Sr$_{2}$PtAg in P4/mmm, No. 123; r2SCAN; width of hyperbolic range: 0.00 eV; mean interband ε2 from 800 to 2500 nm: 5.2
SrScRh2 in P4/mmm; r2SCAN; resistivity times mean free path along worst axis: 15.4 ×10⁻¹⁶ Ω m²
Mg$_{3}$Sb in Pm$\bar{3}$m, No. 221; r2SCAN; formation energy: -0.19 eV per atom
TlTeS$_{3}$ in C2/m, No. 12; r2SCAN + spin-orbit coupling; valence spin splitting: 0.00 meV; valence spin splitting coefficient α: 0.00 eV Å; conduction spin splitting: 0.00 meV; conduction spin splitting coefficient α: 0.00 eV Å
CrPd$_{4}$PtP in P4/mmm, No. 123; r2SCAN; bulk modulus: 184 GPa
MgHf$_{2}$Co$_{2}$Ir$_{2}$Al in P$\bar{4}$m2, No. 115; r2SCAN; states at the Fermi level per eV per atom of its element (Hf 5d): 0.33; states at the Fermi level per eV per atom of its element (Co 3d): 0.23; states at the Fermi level per eV per atom of its element (Ir 5d): 0.17; states at the Fermi level per eV per atom of its element (Al 3p): 0.20
Na$_{4}$ThW$_{4}$O$_{16}$ in I4$_{1}$/a, No. 88; r2SCAN shifted to the HSE06 gap; refractive index at long wavelengths: 1.82; electronic permittivity: 3.31; refractive index at 589 nm: 1.85; birefringence at long wavelengths: 0.009; birefringence at 589 nm: 0.009; Abbe number: 38
AlB12C2 in Cm, at 600 K; r2SCAN; lattice thermal conductivity: 17 W/(m K); isotopically pure lattice thermal conductivity: 18 W/(m K); lattice thermal conductivity in 100 nm grains: 11 W/(m K); lattice thermal diffusivity: 4.0 mm²/s; isochoric heat capacity: 4.26 MJ/(m³ K); heat capacity weighted anharmonic linewidth percent of frequency: 1.1
Ba$_{8}$As$_{5}$F in I$\bar{4}$, No. 82, negative charge carriers (e⁻); r2SCAN + spin-orbit coupling; Seebeck coefficient at 300 K (doping 1e+18 per cm³): -419 μV/K; Seebeck coefficient at 300 K (doping 1e+19 per cm³): -228 μV/K; Seebeck coefficient at 300 K (doping 1e+20 per cm³): -81 μV/K; Seebeck coefficient at 300 K (doping 1e+21 per cm³): -35 μV/K
VSe2 in P63mc; rVV10; calculated band gap: 0.00 eV
SrAgW$_{2}$O$_{8}$ in P$\bar{1}$, No. 2; r2SCAN; elastic constant (C45): -7.1 GPa; elastic constant (C46): -10.8 GPa; elastic constant (C56): -12.3 GPa
Ta$_{7}$Ir in Pm$\bar{3}$, No. 200; r2SCAN; field gradient Vzz (Ir): 0.00 ×10²¹ V/m²
Ba2Ag3BiSb4 in P-4m2; r2SCAN+rVV10; states at Fermi level with spin-orbit coupling: 0.21 per eV per atom
HfSiO$_{4}$ in I4$_{1}$/amd, No. 141, (Y$_\text{Hf}$ + B$_\text{Si}$) complex; HSE06; net spin moment (charge 0): 0 μB; net spin moment (charge -1): 1 μB; net spin moment (charge -2): 0 μB
3R-CuAlO$_{2}$, Ta$_\text{Cu}$ center, doped with 25% tantalum; r2SCAN; net spin moment of the cell: 1.969 μB
AlZr3N5 in Cmcm; r2SCAN; magnetic moment: 0.00 μB per atom
BiMg$_{2}$GaO$_{6}$ in R3, No. 146; r2SCAN; gap slope with pressure: 33.0 meV/GPa; calculated gap slope with log volume: -5.39 eV; calculated least direct gap slope with log volume: -5.52 eV; hydrostatic bulk modulus: 163 GPa
ZnCoSi2O6 in C2/c; r2SCAN+U; rms displacement along one axis at 0 K (Zn): 0.043 Å; rms displacement along one axis at 0 K (Co): 0.042 Å; rms displacement along one axis at 0 K (Si): 0.040 Å; rms displacement along one axis at 0 K (O): 0.056 Å
bixbyite In$_{2}$O$_{3}$, indium-vacancy-assisted migration of indium-site titanium, doubly negative; r2SCAN (remark: The lowest form's or the saddle's largest moves, in the smaller cell and then in HSE06, add up to over 0.8 Å, so HSE06's value is less sure); migration barrier (in all three dimensions): 2.62 eV; top of the highest hop in which the guest moves: 2.62 eV
hexagonal Ti(0001) on cubic GaSb(110); r2SCAN+rVV10; shortest distance across: 2.49 Å; interface dipole: 0.484 eV
Pd$_{20}$Sb$_{7}$ in R$\bar{3}$, No. 148; r2SCAN; permittivity at 633 nm (ε1): -4.1; permittivity at 633 nm (ε2): 16
Cu2ZnSnSe4 in I-42m; HISS; calculated band gap: 1.00 eV; vs experimental value: Cu2ZnSnSe4 (I-4): band gap = 1.0 eV
BaCu2Si in R-3m; r2SCAN; volume: 21.2 Å³ per atom
KTaN$_{2}$ in R$\bar{3}$m, No. 166; r2SCAN+rVV10; formation energy: -1.08 eV per atom
Cr3Si-type Nb$_{3}$Pt; PBEsol + spin-orbit coupling; phonon-limited resistivity at 300 K: 280.0 μΩ cm
Bi$_{2}$Sn$_{2}$O$_{7}$ in Cc, No. 9; r2SCAN shifted to the HSE06 gap; onset of direct absorption at 1 per μm: 4.07 eV; calculated onset above band gap: 0.32 eV; onset of direct absorption at 10 per μm: 4.39 eV; direct absorption at 589 nm: 0.00 per μm; efficiency of an ideal solar cell 0.5 μm thick by direct absorption: 0.1 %
TaMnB$_{2}$ in Pnma, No. 62; r2SCAN + spin-orbit coupling; orbital moments (spins along a, Ta): -0.003 μB; orbital moments (spins along c, Mn): 0.041 μB
CaLaAgSe$_{3}$ in P2$_{1}$/m, No. 11; PBEsol; lowest optical phonon at the zone centre (negative if imaginary): 48.12 cm⁻¹
AlTeS$_{3}$ in P2$_{1}$/c, No. 14; r2SCAN+rVV10; volume: 25.0 Å³ per atom
CaMg$_{2}$FeH$_{8}$ in P$\bar{3}$m1, No. 164; r2SCAN; mean Bader basin volume (Ca): 13.6 Å³; mean Bader basin volume (Mg): 5.4 Å³; mean Bader basin volume (Fe): 11.3 Å³; mean Bader basin volume (H): 8.7 Å³
Mg$_{2}$Pd$_{2}$Al in Immm, No. 71, under uniaxial strain of +1.5% in the [001] direction; LAK; density of states within about 0.2 eV of the Fermi level: 0.362 states/eV per atom
Sr$_{2}$InHfO$_{6}$ in P2$_{1}$/c, No. 14; r2SCAN; calculated whole band gap of the insulating spin: 5.29 eV